| compound | space group | case | lab value | theory | remark | result |
|---|---|---|---|---|---|---|
| Cs1 I4 K1 Na2 | P2/m | - | - | r2SCAN shifted to the HSE06 gap + SOC | - | nb(589 nm) 1.82; index of refraction at 589 nm along a principal axis tilted 4° from a 1.83; RI at 589 nm (close to the ab-plane normal) 1.84 |
| Ag1 As2 La2 Mn1 O2 | P-4m2 | - | - | HSE06 hybrid DFT | - | calculated energy band gap 0.00 eV |
| Co1 Hf1 Sn1 | P-62m | - | - | r2SCAN meta-GGA | - | volume per atom 17.2 A^3/atom |
| RbSmMo2O8 | Pbcn | Mg on Sm's site | - | HSE06 hybrid DFT | 4f levels left out | (+1/0) level relative to the valence band maximum 0.75 eV; (+1/0) level's depth below the conduction band minimum 4.36 eV; (0/-1) level relative to the valence band maximum 1.16 eV; (0/-1) level's depth below the conduction band minimum 3.95 eV |
| C8 N16 Na4 Pb1 Ti3 | R-3m | double counting: fixed, bands: pbesol, kelvin: 600 | - | PBEsol+DMFT at 600 K with a fixed double counting | - | minimum of the magnetic-ion character at the VBM and at the CBM (DMFT, 0 if gapless or if the gap is set by a wide band) 0.00 % |
| Cs2ScPu3O12 | R-3m | - | - | r2SCAN shifted to the HSE06 gap | - | ordinary refractive index at 589 nm 2.41; c-axis refractive index at 589 nm 2.18 |
| GaBiSSe3 | P1 | - | - | GGA-PBEsol | - | lowest zone-center optical phonon frequency (negative if imaginary) 59.52 cm^-1 |
| Mn2AlGe | I4mm | - | - | GGA-PBEsol | doubtful: the average over energy may be far from the value at the Fermi level itself, and can even change the other way | density of states within about 0.2 eV of the Fermi energy 0.630 states/eV per atom |
| Co2 Nb1 Ni2 Rh1 | Imm2 | - | - | r2SCAN+rVV10 | - | density of states within about 0.4 eV of the Fermi energy 0.936 states/eV per atom; spin polarisation of the electronic states near the Fermi level -50.44 %; maximum spin magnetic moment on a single atom 1.754 Bohr magnetons; excess enthalpy over a mechanical mixture of F-43m NbRhNi4 and F-43m NbRhCo4 24.93 meV per atom |
| Al1 Ga3 O6 | P-1 | aluminum on the gallium site, most favourable growth environment for this defect, position 2i, (x, y, z) = (0.11, 0.18, 0.7) | - | r2SCAN with HSE06 band edges | - | E_form (EF at midgap) -0.01 eV |
| CsNiCl3-type caesium cadmium bromide | - | - | optical gap 4.1 eV (experimental value quoted from earlier work) | LDA+U | - | calculated energy band gap 2.70 eV |
| Al3 P3 S3 Sc2 | Pmm2 | - | - | N12 | - | calculated energy band gap 2.01 eV |
| YNiAl2 | Cmmm | - | - | r2SCAN meta-GGA | - | L* 74; CIE a* 1; b* (CIELAB color) 10; chroma C* 10 |
| Ag1 Au1 In1 Ni1 | F222 | - | - | HSE06 hybrid DFT | - | calculated energy band gap 0.00 eV |
| Ba1 O9 Si3 Sn1 | P-6c2 | fluorine atom occupying an oxygen lattice site, at fractional coordinates (0.09, 0.41, 0.11), position 12l | - | HSE06 hybrid DFT | - | (+1/-1) level relative to the valence band maximum 4.62 eV; (+1/-1) level's depth below the conduction band minimum 1.18 eV |
| Sn2 Te4 Y1 | Cmcm | - | - | r2SCAN+rVV10 | - | Te 5p orbital occupancy per atom 4.4; occupied Te 5p band centre relative to EF -2.54 eV |